r2SCAN meta-GGA predicts that chalcopyrite BeGeAs2 has a theoretical density of 4.86 g/cc, a decomposition energy (negative if stable) of -66 meV per atom and a cohesive energy per atom of 3.60 eV per atom.
r2SCAN meta-GGA gives Sr5Nb5O17 [Pnnm] a mean atomic volume of 14 Å^3/atom. As measured, it has a volume of 13.62 Å³/atom (295 K, diffraction).
mBEEF predicts that C1 Ge2 Pb1 Si2 [P3m1] (ε_biax = +3% in the (11-20) plane) has a mean atomic volume of 21 Å^3/atom.
r2SCAN meta-GGA gives Mg3PdSn [Pmma] a Mg–Pd nearest-neighbor distance of 2.72 Å and a nearest-neighbour spacing d(Sn–Sn) of 3.06 Å.